Computed values

According to HSE06, WCaS₄ [#13] has a volume of 22 Å3/atom.
According to HSE06, the point defect N(O) in Bi₂TbO₄Br [#123] (remark: 4f levels left out) has a trap level Et − Ev (2+/3+) of 0.96 eV and a trap depth Ec − Et (2+/3+) of 1.31 eV.
At the r2SCAN+SOC level, Te substituting for Se in Zr5Pb3Se [P63/mcm] (1 in 4) (remark: doubtful: it includes the strain energy of another functional's geometry) shows a ΔE_sub of 1.8 eV.
At the optB88-vdW level, PtTe₅ [#65] (at 4.5 GPa) shows a lowest zone-center optical phonon frequency (negative if imaginary) of 22.15 cm-1.
At the r2SCAN+U+rVV10 level, FeH₁₀P₄O₁₆ [#2] shows a paramagnetic Curie–Weiss temperature of -2.6 K.
According to r2SCAN+rVV10, β-CdP2 [P43212] has a unit cell dimension a of 5.290 Å and a lattice parameter c of 19.788 Å. Experimentally, CdP2 (P43212) has a = 5.29, c = 19.74 Å (tetragonal, ZnP2 type).
At the r2SCAN level, Nb5VRu6 [Immm] shows a main component Vzz of the EFG tensor at V of -2.17 ×10²¹ V/m², an EFG asymmetry (V) of 0.91, an absolute value of the nuclear quadrupole coupling constant of vanadium of 2.72 MHz and a highest zero-field quadrupole resonance frequency of the V nuclei of 0.532 MHz.
According to LDA, Sn₃ZrSe₈ [#166] (remark: doubtful: it includes the strain energy of another functional's geometry) has a formation energy of -0.5 eV per atom.
According to r2SCAN, NbW₂ [#65] (on the lattice of W2Mo) has an average nearest-neighbor distance of 2.724 Å and an average distance from the Nb site to its 8 nearest neighbors of 2.745 Å.
According to r2SCAN+rVV10, C₆H₈BaO₁₀S₂ [#2] has a compression modulus of 36 GPa.
According to LDA, LiCuGa2Se4 [I-42m] has a volume of 21 Å3/atom.
According to r2SCAN, RuCoMgGe [#216] has a reflectance (λ = 450 nm) of 50 %, a reflectance (λ = 550 nm) of 53 %, a reflectance (λ = 633 nm) of 56 % and a reflectance (λ = 650 nm) of 57 %.
At the r2SCAN+rVV10 level, hexagonal AuSn(101̄1)/cubic TaN(100) shows an ideal work of separation (W_sep) of 1.77 J/m^2, a closest atomic contact across the interface of 2.88 Å and a contact potential difference of 1.25 eV.
At the PET-OMAD-S+D3(BJ) (machine-learned potential) level, AuAgCl₄ [#12] (+4.5% uniaxial strain along [001]) shows a volume of 24 Å3/atom. Experiment gives unstrained AuAgCl4 (C2/c) a volume of 24.88 Å³/atom (diffraction).
At the r2SCAN+rVV10 level, C₇H₅NO₅Sr [#2] shows an average Bader volume per Sr atom of 17.1 Å³, an average Bader volume per C atom of 7.8 Å³, an average Bader volume per O atom of 16.4 Å³, an average Bader volume per N atom of 14.2 Å³ and an average Bader volume per H atom of 4.1 Å³.
At the HSE06 level, GeMoO₄ [#12] shows a calculated minimum direct band gap of 1.73 eV and a D_calc of 6.38 g/cm3.
According to r2SCAN, the (10-10) surface of SrCo2Al9 [P6/mmm] (no spin) has a surface formation energy of 1.4 J/m^2.
At the PET-OMAD-S (machine-learned potential) level, AlPS₂ [#13] shows a volume of 18 Å3/atom.
At the r2SCAN level, a-SiO₂/largely crystalline HfO₂ with a mixed BaO_x–NdO_x layer (50% Ba, 50% Nd) (remark: a learned potential made the glass) shows a ΔVt of -1.040 V, a Δt (thickness added to the stack) of 2.916 Å and a relative energy per cation (crystalline oxide = 0) of -0.976 eV.
According to r2SCAN+U+rVV10, CoH₁₀P₄O₁₆ [#2] has a paramagnetic Curie–Weiss temperature of -2.6 K.
According to r2SCAN + SOC, FeNi₂Ge [#123] has a magnetic anisotropy constant K of 1.38 MJ/m³ and a MAE of 0.40 meV per magnetic atom.
At the r2SCAN+rVV10 with HSE06 band edges level, In on Cd's site in Ag2CdSiSe4 [I-42m] (remark: further charges may be stable) shows a trap level Et − Ev (-/+) of 1.30 eV and a trap depth Ec − Et (-/+) of 0.10 eV.
At the r2SCAN level, Cu₂USr₂S₅ [#12] (+3% uniaxial strain along [001]) shows a largest on-site spin moment of 2.089 Bohr magnetons.
At the r2SCAN level, MnCa₆N₅ [#193] shows a D_calc of 2.98 g/cm3, an energy above the lowest-energy combination of other phases of -19 meV per atom and a cohesive energy per atom of 4.33 eV per atom.
At the PBEsol level, PtTiZr [#74] (remark: without LO-TO splitting) shows an ω_max(Γ) of 331 cm-1.
At the r2SCAN+rVV10 level, Au3Sn2Bi3 [Cmcm] shows an occupation n_6s per Bi atom of 1.9, an EF-referenced center of mass of the occupied Bi 6s partial DOS of -10.88 eV, an occupation n_6p per Bi atom of 3.1 and an EF-referenced center of mass of the occupied Bi 6p partial DOS of -3.18 eV.
At the r2SCAN+rVV10 level, MgCl2·2H2O [C2/m] shows a mean on-site force constant Φii of Mg of 133 N/m, a mean on-site force constant Φii of O of 589 N/m, a mean on-site force constant Φii of H of 270 N/m and a mean on-site force constant Φii of Cl of 66 N/m.
According to r2SCAN, the 193Ir Mössbauer spectrum of Y3IrIn [Fmmm] has an Ir IS vs. Ir metal of 1.99 mm/s.
According to r2SCAN+rVV10 with dielectric-dependent hybrid r2SCAN band edges, I-42d MgGeP2(101) on I-42d CuAlSe2(101), fit 2 (remark: this method missed its lab check) has a conduction-band edge of MgGeP₂ above that of CuAlSe₂ of -0.38 eV.
According to r2SCAN+rVV10, ordered W₀.₅Mo₀.₅TeSe [#156] has a vib. free energy (50 K) of 32 meV per atom, a vib. free energy (100 K) of 28 meV per atom, a vib. free energy (200 K) of 10 meV per atom, a vib. free energy (298 K) of -20 meV per atom, a vib. free energy (600 K) of -152 meV per atom and a vib. free energy (1000 K) of -386 meV per atom.
At the r2SCAN level, sodium electro-sodalite (Al₃Na₄Si₃O₁₂) (at 300 K) shows a frequency at 50% cumulative lattice thermal conductivity for 100 nm grains of 58 cm-1 and a frequency at 90% cumulative lattice thermal conductivity for 100 nm grains of 276 cm-1.
According to HSE06, In₂SbBi [#122] (remark: doubtful: it includes the strain energy of another functional's geometry) has a formation energy of -0.1 eV per atom.